DFT results

- C₂SbSnTi₄ (P6̄m2): r²SCAN ħω_p (intraband, unscreened) 4.42 eV, smallest principal Drude plasma energy ħω_p 2.53 eV, lowest plasmon energy 16.48 eV, solar absorptance α_s (opaque) 44 %, T_vis of a 10 nm film 29 %, width of the hyperbolic frequency range 0.00 eV
- B₆Ba₂O₁₂Pb (R3̄c): r²SCAN barium 5p occupation number per atom 5.9, occupied Ba 5p band center relative to the valence band maximum -10.78 eV, lead 6s occupation number per atom 1.9, occupied Pb 6s band center relative to the valence band maximum -4.94 eV, lead 6p occupation number per atom 0.8, occupied Pb 6p band center relative to the valence band maximum -3.38 eV
- La3Al2Si2 (C2/m): r²SCAN free-carrier plasma frequency 2.54 eV, root mean square (RMS) electron velocity on the Fermi surface 3.43 ×10⁵ m/s, ρ_0 × λ 28.9 ×10⁻¹⁶ Ω m², minimum plasma frequency 2.26 eV, Drude plasma energy (maximum over directions) 2.96 eV, resistivity × MFP along the best axis 23.1 ×10⁻¹⁶ Ω m²
- Bi₂OSe₂ (Cmc2₁): r²SCAN+rVV10 stiffness coefficient c11 98.7 GPa, stiffness coefficient c12 31.8 GPa, stiffness coefficient c13 27.1 GPa, stiffness coefficient c22 61.7 GPa, stiffness coefficient c23 42.3 GPa, stiffness coefficient c33 56.3 GPa
- Ti–N glass (69 at.% Ti and 31 at.% N): r²SCAN (remark: a learned potential made the glass; some cells are partly ordered) c_v (harmonic, 100 K) 0.226 J g⁻¹ K⁻¹, c_v (harmonic, 150 K) 0.352 J g⁻¹ K⁻¹, c_v (harmonic, 200 K) 0.439 J g⁻¹ K⁻¹, c_v (harmonic, 250 K) 0.498 J g⁻¹ K⁻¹, c_v (harmonic, 300 K) 0.538 J g⁻¹ K⁻¹, c_v (harmonic, 400 K) 0.587 J g⁻¹ K⁻¹
- SiTe4 (P-4): r²SCAN ρ 4.86 g/cc, formation energy ΔE_cp relative to the most competing phases 97 meV per atom, cohesive energy of the solid 2.72 eV per atom
- C₁₅H₈O₇S (P1̄): r²SCAN+SOC spin splitting of the valence band 0.00 meV, α (VB spin splitting) 0.00 eV Å, SOC-induced conduction-band spin splitting 0.00 meV, spin-splitting parameter α of the conduction band 0.00 eV Å
- Bi₂O₅Sn (Pnma): r²SCAN+rVV10 magnetic moment 0.00 μ_B/atom
- MnPt₆Sc (P4/mmm): r²SCAN elastic shear modulus 93.4 GPa, Young's modulus 246 GPa, negative ratio of transverse to axial strain 0.32, ρ 17.2 g/cc, bulk modulus −V(∂P/∂V) 222 GPa, universal anisotropy index A^U 0.33
- AlS₃Te (P2₁/c), T = 300 K: r²SCAN+rVV10 frequency at 50% cumulative lattice thermal conductivity 40 cm⁻¹, frequency at 90% cumulative lattice thermal conductivity 205 cm⁻¹
- Mo₃S₅Te, 2D sheet: GGA-PBEsol (remark: doubtful) valence band maximum below the vacuum level 5.33 eV
- Ir₃NiPd₂Sc₆ (Cmmm): r²SCAN mean Ni–neighbor distance (14 nearest neighbors) 2.982 angstrom
- MnO₁₂P₄ (P2₁/c): r²SCAN+U Curie temperature T_C 15 K, magnetic transition temperature from mean-field theory (MFT) 24 K, Curie-Weiss temperature θ_CW 24 K, magnon bandwidth 8.1 meV, spin-wave stiffness constant D 17 meV Å², micromagnetic exchange stiffness 0.10 pJ/m
- chalcopyrite As₂MgSi (I4̄2d): r²SCANh mean atomic volume 23.2 A^3/atom
- Sn3Ge2SiN8 (R3m): GGA-PBEsol lowest zone-center optical phonon frequency (negative if imaginary) 90.18 cm⁻¹
- BaBr₄LiTl (P2₁/m): r²SCAN+rVV10 mean atomic volume 31.9 A^3/atom
- B₄Mn (Pnnm): r²SCAN mean atomic volume 7.2 A^3/atom; vs observed: B4Mn (C2/m): volume 7.33 Å³/atom (diffraction)
- LiO₃Ta (Pnma), interstitial O: r²SCAN with HSE06 band edges (remark: further charges may be stable) 0–0 transition energy for electron capture starting from charge state -1 2.15 eV, E_rel (e⁻ capture at q = -1) 1.54 eV, mean phonon energy E_ph for capture of an electron by the -1 charge state 69 meV, lower limit on the Huang–Rhys factor for electron capture by a center of charge -1 22.1, classical ΔE_b for nonradiative electron capture at charge -1 0.06 eV
- LaNiO₆Sb (P312), temperature: 300, grain: 20: Boltzmann equation in r²SCAN lattice thermal conductivity (κ_xx + κ_yy + κ_zz)/3 at 300 K (r2SCAN, BTE) 8.98 W m⁻¹ K⁻¹, r2SCAN BTE phonon thermal conductivity κ_ph in the direction of poorest heat conduction at 300 K 7.57 W m⁻¹ K⁻¹, κ_L,max/κ_L,min at 300 K (r2SCAN, BTE) 1.28, r2SCAN BTE mode-averaged phonon linewidth normalized by frequency at 300 K 0.86 %, relative coherence contribution to the lattice thermal conductivity at 300 K (BTE, r2SCAN) 1.55 %, average lattice thermal conductivity at 300 K for a grain size of 20 nm (r2SCAN) 3.8 W m⁻¹ K⁻¹
- SbSn₂Te₃Y₆ (C2/m): r²SCAN+rVV10 imaginary part of the interband dielectric function at 0.5 eV 0.89, imaginary part of the interband dielectric function at 0.75 eV 2.7, imaginary part of the interband dielectric function at 1 eV 7.6, imaginary part of the interband dielectric function at 1.25 eV 11, imaginary part of the interband dielectric function at 1.5 eV 12, imaginary part of the interband dielectric function at 2 eV 11
- YMgOx glass (Y:Mg = 62:38): r²SCAN with HSE06's shift (remark: a learned potential made the glass) theoretical E_Tauc 4.893 eV, refractive index (633 nm) 1.915
- LaCm₃O₄Cl₄ (Amm2): r²SCAN E_f -3.32 eV per atom
- AuMg₅ (P6̄2m): r²SCAN lightness (L*) 93, a* coordinate in CIELAB color space 0.00, colour coordinate b* -1, CIELAB chroma C* 1
- BiBr₆Np (C2/m): r²SCAN+rVV10 shifted to the HSE06 gap theoretical absorption onset energy minus bandgap 0.03 eV, direct-transition absorption onset at α = 10 × 10⁴ cm⁻¹ 2.71 eV, direct optical absorption coefficient α at λ = 589 nm 0.00 per μm, ideal solar cell efficiency for a 0.5 μm thick absorber with direct absorption only 8.8 %
- beta-AuSe (C2/m): rev-vdW-DF2 ρ 9.83 g/cc, formation energy ΔE_cp relative to the most competing phases -29 meV per atom, density of states at the Fermi level 0.12 per eV per atom
- Rb2CuVBr6 (P-3m1): r²SCAN magnon bandwidth 12 meV
- Pt₆STe₅ (R32): SevenNet-0 (machine-learned potential) (remark: without LO-TO splitting) ω_max(Γ) 137 cm⁻¹
- Mg₉O₂₄V₁₀ (P1̄): r²SCAN+U Bader partial charge averaged over Mg sites 1.74 e, Bader partial charge averaged over V sites 1.93 e, Bader partial charge averaged over O sites -1.46 e
- C₂Nb₂Ti (C2/c): r²SCAN B_0 211 GPa
- Y3Mg2Pd4 (C2/m): r²SCAN EFG tensor eigenvalue V_zz for Mg 2.34 ×10²¹ V/m², EFG asymmetry (Mg) 0.01, magnitude of the Mg quadrupole coupling constant 11.3 MHz, max. NQR freq. (Mg) 3.38 MHz
- F₉Mn₂Tl₃V (P3̄m1): r²SCAN+U Curie-Weiss temperature θ_CW -42 K
- Sn₃Y (I4/mmm): r²SCAN width of the hyperbolic frequency range 0.00 eV, average imaginary part of the interband relative permittivity (800–2500 nm) 63